Experimental results

formula & method & volume of the unit cell [Å³] \\
\hline
C5H18B9N (P-1, 66 atoms per cell, 160 K, diffraction) & experiment & 598 \\
BaHo2Te4 (Pnma, Z = 4, diffraction) & experiment & 972 \\
Na3AsS3 (P213, Z = 4, diffraction) & experiment & 628 \\
Dy3Mn3Ga2Si (P-62m, 9 atoms per cell, diffraction) & experiment & 179 \\
GeSi2N4 (alloy, Fd-3m, 56 atoms per cell, powder X-ray diffraction) & experiment & 502 \\
CsIn3 (I-4m2, Z = 6, diffraction) & experiment & 834 \\
C9H10N2 (P-1, Z = 2, 223 K, diffraction) & experiment & 396 \\
Y5Si3 (P63/mcm, 16 atoms per cell, polycrystal, powder X-ray diffraction) & experiment & 388 \\
Tl2Mn2(SO4)3 (langbeinite, P213, Z = 4, X-ray powder diffraction) & experiment & 1070 \\
Ni18Bi3AsS16 (arsenohauchecornite, tetragonal, I4/mmm, Z = 2) & experiment & 1140 \\
Rb4PbBr6 (R-3c, hexagonal axes, Z = 6, diffraction) & experiment & 2540 \\
ZnGeAs2 (I-42d, Z = 4) & experiment & 358 \\
BAs (cubic, F-43m, Z = 4) & experiment & 109 \\
MnH8C4N2O6 (C2/c, 84 atoms per cell, 110 K, diffraction) & experiment & 865 \\
Hf2Cu (MoSi2 type, I4/mmm, Z = 2) & experiment & 112 \\
Mg3Al9FeSi5 (P-62m, 18 atoms per cell, diffraction) & experiment & 302 \\
PrAl20Cr2 (Fd-3m, Z = 8, 298 K, diffraction) & experiment & 3060 \\
Zn2TeBr2O3 (Pccn, Z = 8, 293 K, diffraction) & experiment & 1310 \\
Sr2CrWO6 (Fm-3m, 40 atoms per cell, X-ray powder diffraction) & experiment & 478 \\
CuCr2Se4 (spinel, Fd-3m, 56 atoms per cell) & experiment & 1110 \\
TlP2HO7 (P21/c, 44 atoms per cell, 295 K, diffraction) & experiment & 557 \\
PdF2 (P42/mnm, Z = 2, diffraction) & experiment & 82 \\
Ba3CeRu2O9 (P63/mmc, Z = 2, diffraction) & experiment & 436 \\
Sb10Te3 (R-3m, hexagonal axes, 39 atoms per cell, 293 K, diffraction) & experiment & 1200 \\